Calculated properties

Ba3 Cr2 La2 O15 Ti3 [Cmmm, #65] by r2SCAN+U => bulk modulus B0 186 GPa
Cd2 Na3 O6 U1 [C2/m, #12] by r2SCAN+U shifted to the HSE06 gap => refractive index n for 589 nm light polarised almost normal to the a–b plane 1.91, refractive index at 589 nm for light polarized along b 1.99, 589 nm refractive index along an indicatrix axis inclined at 3° to a 1.99
La2 Ni3 [P-3m1, #164] by GGA-PBEsol => calculated density 6.930 g/cm^3, ⟨dNN⟩ 2.485 Å, lattice parameter a 4.058 Å, cell length c 7.625 Å, first-shell ⟨d⟩ at the La site 2.631 Å
Cu3Au-type HfPt3 by SG4 => frequency of the lowest Γ-point optical mode (negative values denote imaginary frequencies) 120.4 cm⁻¹
Rh1 V2 W1 (1 1 0) [P4/mmm, #123], 4.3 Å slab by HSE => theoretical bandgap 0.00 eV
La2 O6 W1 [P2_12_12_1, #19] by HSE => theoretical bandgap 4.71 eV
SrSeO4 (strontium selenate) [I4_1/a, #88] by r²SCAN => average Bader volume of Sr 16.6 Å³, average Bader volume of Se 7.5 Å³, average Bader volume of O 14.8 Å³
perovskite manganese metatitanate by r2SCAN+U => largest local spin moment inside an integration sphere 4.18 μB, mean spin splitting ⟨ΔEs⟩ of the filled bands (topmost 1 eV) 0.033 eV, average spin splitting in the lowest 1 eV of unoccupied states 0.017 eV, energy of the lowest competing magnetic order relative to the lowest altermagnetic order 0.5 meV per magnetic atom; vs experiment: MnTiO3 (R-3): ordered moment 4.529 μB (for Mn, 5 K, neutron powder diffraction)
Cd1 Mg2 S2 Te1 [Cmc2_1, #36] by PET-OMAD-S+D3(BJ) (machine-learned potential) => mean atomic volume 25.3 Å^3/atom
As2 Cr3 O2 Sr2 [I-4m2, #119] by r2SCAN+rVV10 => average DOS within approximately ±0.2 eV of the Fermi level 0.330 states/eV per atom, spin polarisation near the Fermi level 21.21 %, maximum site-projected spin moment 3.344 μB; vs experiment: As2 Cr3 O2 Sr2 (I4/mmm): ordered moment 2.68 μB (for Cr, neutron powder diffraction)
I41/amd Zr9S2(101) on P-3m1 CaMg2As2(0001) by r2SCAN+rVV10 => smallest cross-interface atomic separation 2.65 Å, interface dipole Δ 1.07 eV
CoPd2PtTe6 [R-3], at 2 GPa by HSE12s => mean atomic volume 22.3 Å^3/atom
BiNbO4 [Cmc21] by SCAN => mean atomic volume 18.1 Å^3/atom; vs experiment: BiNbO4 (P-1): volume 13.55 Å³/atom (diffraction)
Si2S3 [R-3], bands: hse06, direction: fastest, kelvin: 300, field: 20, length: 50 by ensemble Monte Carlo (on r2SCAN's valleys corrected by HSE06) => longitudinal electron mobility (∥ E, Monte Carlo) 41 cm2/V·s
In1 O6 Sb1 Zr1 [P4_2nm, #102] by r2SCAN+rVV10 => mean atomic volume 12.4 Å^3/atom
Mo4Cr3WMn4Al4 [P-43m] by PBEsol+DMFT => largest lasting magnetic moment of any d shell in the paramagnetic regime 1.121 μB, instantaneous d-shell moment (maximum over sites) 2.268 μB, effective mass enhancement 1.995